First-principles data

C3HClO3 (P21/c)
functional: rVV10
shear modulus (Hill average): 4.69 GPa
Young's modulus (Hill average): 12.35 GPa
Poisson's ratio (Hill average): 0.318

Ge5STe4 (R-3m)
functional: MACE-MPA-0 (machine-learned potential)
shear modulus (Hill average): 31.41 GPa
Young's modulus (Hill average): 78.32 GPa
elastic constant C11: 91.52 GPa
elastic constant C12: 26.52 GPa
elastic constant C13: 39.13 GPa
elastic constant C33: 72.10 GPa

SrCu2Sn (R-3m)
functional: MACE-MPA-0 (machine-learned potential)
shear modulus (Hill average): 25.99 GPa
Young's modulus (Hill average): 66.20 GPa
elastic constant C11: 119.5 GPa
elastic constant C12: 56.87 GPa
elastic constant C13: 12.74 GPa
elastic constant C33: 68.67 GPa

Sc3C (Immm)
functional: PET-OMAD-S (machine-learned potential)
shear modulus (Hill average): 45.66 GPa
Young's modulus (Hill average): 112.3 GPa
Poisson's ratio (Hill average): 0.229
longitudinal speed of sound in a polycrystal: 6.363 km/s
transverse speed of sound in a polycrystal: 3.771 km/s
elastic Debye temperature: 466.1 K

Rh2NiIn4 (I4/mmm)
functional: SevenNet-0 (machine-learned potential)
shear modulus (Hill average): 24.30 GPa
Young's modulus (Hill average): 68.03 GPa
elastic constant C11: 129.9 GPa
elastic constant C12: 102.2 GPa
elastic constant C13: 103.7 GPa
elastic constant C33: 141.8 GPa

NaLiGeF6 (P312)
functional: PBEsol
shear modulus (Hill average): 18.79 GPa
Young's modulus (Hill average): 47.57 GPa
elastic constant C11: 72.90 GPa
elastic constant C12: 27.65 GPa
elastic constant C13: 18.36 GPa

Ti2MnFePd2Al2 (P-4m2)
functional: MACE-MPA-0 (machine-learned potential)
shear modulus (Hill average): 60.56 GPa
Young's modulus (Hill average): 158.0 GPa
elastic constant C11: 232.0 GPa
elastic constant C12: 70.62 GPa
elastic constant C13: 107.6 GPa
elastic constant C33: 176.3 GPa

Ir3NiAu (P2/m), 1 + 1 superlattice
functional: PET-OMat-S (machine-learned potential)
shear modulus (Hill average): 109.3 GPa
Young's modulus (Hill average): 285.5 GPa
Poisson's ratio (Hill average): 0.306
longitudinal speed of sound in a polycrystal: 4.527 km/s
transverse speed of sound in a polycrystal: 2.395 km/s
elastic Debye temperature: 326.8 K

NaYIn2I6 (R3)
functional: PET-OMat-S (machine-learned potential)
shear modulus (Hill average): 4.39 GPa
Young's modulus (Hill average): 11.67 GPa
elastic constant C11: 18.66 GPa
elastic constant C12: 10.40 GPa
elastic constant C13: 8.23 GPa
elastic constant C33: 13.41 GPa

Fr2Se2S (Cmc21)
functional: PBEsol
shear modulus (Hill average): 4.66 GPa
Young's modulus (Hill average): 12.19 GPa
highest zone-centre vibration of the computed cell: 352.4 cm⁻¹
Poisson's ratio (Hill average): 0.308
longitudinal speed of sound in a polycrystal: 1.735 km/s
transverse speed of sound in a polycrystal: 0.914 km/s

In5GaS8 (I-4)
functional: PET-OMAD-S (machine-learned potential)
shear modulus (Hill average): 19.65 GPa
Young's modulus (Hill average): 51.76 GPa
elastic constant C11: 75.12 GPa
elastic constant C12: 34.17 GPa
elastic constant C13: 34.95 GPa
elastic constant C33: 66.01 GPa

ordered GaAs0.75P0.25 (P-43m)
functional: PBEsol
shear modulus (Hill average): 45.64 GPa
Young's modulus (Hill average): 113.4 GPa
elastic constant C11: 116.0 GPa
elastic constant C12: 52.03 GPa
elastic constant C44: 57.91 GPa

YV4Cu3O12 (Im-3)
functional: PBEsol
remark: doubtful
shear modulus (Hill average): 118.3 GPa
Young's modulus (Hill average): 305.6 GPa
elastic constant C11: 442.0 GPa
elastic constant C12: 145.9 GPa
elastic constant C44: 101.7 GPa
Poisson's ratio (Hill average): 0.292

Pd9Mg2Cd (P-3m1)
functional: SevenNet-0 (machine-learned potential)
shear modulus (Hill average): 25.71 GPa
Young's modulus (Hill average): 72.27 GPa
elastic constant C11: 173.4 GPa
elastic constant C12: 109.9 GPa
elastic constant C13: 99.70 GPa
elastic constant C33: 181.9 GPa

KU2S6 (Immm)
functional: MACE-MPA-0 (machine-learned potential)
shear modulus (Hill average): 22.49 GPa
Young's modulus (Hill average): 57.06 GPa
Poisson's ratio (Hill average): 0.268
longitudinal speed of sound in a polycrystal: 3.585 km/s
transverse speed of sound in a polycrystal: 2.017 km/s
elastic Debye temperature: 232.9 K

Al5NP3As (Imm2)
functional: PET-OMAD-S (machine-learned potential)
shear modulus (Hill average): 43.97 GPa
Young's modulus (Hill average): 113.7 GPa
Poisson's ratio (Hill average): 0.293
Vickers hardness (empirical estimate): 6.640 GPa
longitudinal speed of sound in a polycrystal: 7.232 km/s
transverse speed of sound in a polycrystal: 3.913 km/s

Hf2Cu2GaSiAs2 (P-4m2)
functional: PET-OMat-S (machine-learned potential)
shear modulus (Hill average): 59.63 GPa
Young's modulus (Hill average): 153.3 GPa
elastic constant C11: 199.0 GPa
elastic constant C12: 98.03 GPa
elastic constant C13: 83.00 GPa
elastic constant C33: 158.4 GPa

PdS (P42/mmc)
functional: PBEsol
shear modulus (Hill average): 20.31 GPa
Young's modulus (Hill average): 57.56 GPa
elastic constant C11: 156.0 GPa
elastic constant C12: 56.37 GPa
elastic constant C13: 113.2 GPa
elastic constant C33: 249.2 GPa

TiAg2 (P4/nmm)
functional: HISS
shear modulus (Hill average): 43.16 GPa
Young's modulus (Hill average): 113.3 GPa
elastic constant C11: 208.1 GPa
elastic constant C12: 30.24 GPa
elastic constant C13: 75.94 GPa
elastic constant C33: 130.9 GPa

RuRh4Al5 (P4/mmm)
functional: MACE-MPA-0 (machine-learned potential)
shear modulus (Hill average): 117.6 GPa
Young's modulus (Hill average): 295.8 GPa
elastic constant C11: 350.6 GPa
elastic constant C12: 130.8 GPa
elastic constant C13: 126.3 GPa
elastic constant C33: 361.1 GPa

BaPdO3 (R-3)
functional: PBEsol
shear modulus (Hill average): 23.23 GPa
Young's modulus (Hill average): 64.85 GPa
elastic constant C11: 151.0 GPa
elastic constant C12: 117.8 GPa
elastic constant C13: 76.03 GPa

BeAg2SnTe4 (I-4)
functional: MACE-MPA-0 (machine-learned potential)
shear modulus (Hill average): 14.02 GPa
Young's modulus (Hill average): 37.70 GPa
elastic constant C11: 51.39 GPa
elastic constant C12: 34.78 GPa
elastic constant C13: 34.94 GPa
elastic constant C33: 50.92 GPa

MgSiN2 (magnesium silicon nitride) (P3m1)
functional: PET-OMAD-S (machine-learned potential)
shear modulus (Hill average): 83.04 GPa
Young's modulus (Hill average): 211.8 GPa
elastic constant C11: 290.8 GPa
elastic constant C12: 113.4 GPa
elastic constant C13: 71.17 GPa
elastic constant C33: 319.4 GPa
experiment: MgSiN2 (Pna21): shear modulus 113 GPa (powder), Young's modulus 281 GPa (powder)

Zr3TeSe2 (R32)
functional: PBEsol
shear modulus (Hill average): 71.69 GPa
Young's modulus (Hill average): 179.3 GPa
highest zone-centre vibration of the computed cell: 250.3 cm⁻¹
energy of mixing from ZrTe and ZrSe in the P-6m2 structure: 47.84 meV/atom
Poisson's ratio (Hill average): 0.250
longitudinal speed of sound in a polycrystal: 5.376 km/s

Rb2PdNiH6 (P-3m1)
functional: MACE-MPA-0 (machine-learned potential)
shear modulus (Hill average): 13.75 GPa
Young's modulus (Hill average): 35.50 GPa
elastic constant C11: 35.99 GPa
elastic constant C12: 15.93 GPa
elastic constant C13: 7.29 GPa
elastic constant C33: 161.9 GPa

CaIrZn (Imma)
functional: PET-OMAD-S (machine-learned potential)
shear modulus (Hill average): 47.98 GPa
Young's modulus (Hill average): 126.0 GPa
Poisson's ratio (Hill average): 0.314
longitudinal speed of sound in a polycrystal: 4.325 km/s
transverse speed of sound in a polycrystal: 2.254 km/s
elastic Debye temperature: 289.5 K

TiReCo4 (F-43m)
functional: MACE-MPA-0 (machine-learned potential)
shear modulus (Hill average): 97.56 GPa
Young's modulus (Hill average): 254.7 GPa
elastic constant C11: 328.6 GPa
elastic constant C12: 162.8 GPa
elastic constant C44: 108.8 GPa
Poisson's ratio (Hill average): 0.305

Ge6SSeTe4 (P-3m1)
functional: MACE-MPA-0 (machine-learned potential)
shear modulus (Hill average): 31.94 GPa
Young's modulus (Hill average): 79.90 GPa
elastic constant C11: 94.59 GPa
elastic constant C12: 27.47 GPa
elastic constant C13: 40.87 GPa
elastic constant C33: 73.92 GPa

K2CaMg2Te4 (C2/m)
functional: MACE-MPA-0 (machine-learned potential)
shear modulus (Hill average): 9.39 GPa
Young's modulus (Hill average): 23.99 GPa
Poisson's ratio (Hill average): 0.278
longitudinal speed of sound in a polycrystal: 2.952 km/s
transverse speed of sound in a polycrystal: 1.637 km/s
elastic Debye temperature: 164.9 K

TiPtSi (F-43m)
functional: PBEsol
shear modulus (Hill average): 73.90 GPa
Young's modulus (Hill average): 195.1 GPa
energy relative to the Pnma structure: 91.35 meV/atom
Poisson's ratio (Hill average): 0.320
longitudinal speed of sound in a polycrystal: 5.554 km/s

Sr3In2O5Te (P4/mmm)
functional: PBEsol
shear modulus (Hill average): 32.61 GPa
Young's modulus (Hill average): 86.44 GPa
elastic constant C11: 146.4 GPa
elastic constant C12: 111.6 GPa
elastic constant C13: 46.38 GPa
elastic constant C33: 93.98 GPa

Ga4B3N7 (R3m)
functional: PET-OMAD-S (machine-learned potential)
shear modulus (Hill average): 113.3 GPa
Young's modulus (Hill average): 292.3 GPa
elastic constant C11: 348.3 GPa
elastic constant C12: 190.0 GPa
elastic constant C13: 108.2 GPa
elastic constant C33: 598.2 GPa